DFT results

r²SCAN predicts that Cu2ZnGeTe4 (Pmn21) has a volume of 27.2 A^3/atom.

As measured, CsCrCl3 (P63mc) has a volume of 28.38 Å³/atom (diffraction). r2SCAN+U+rVV10 gives cesium chromium trichloride (Cc) a volume of 26.6 A^3/atom.

HSEsol predicts that K2Hg6S7 (P-421m) has a volume of 27.2 A^3/atom.

HSE06 gives Li3Lu3Te2O12 (R3) a volume of 11.7 A^3/atom.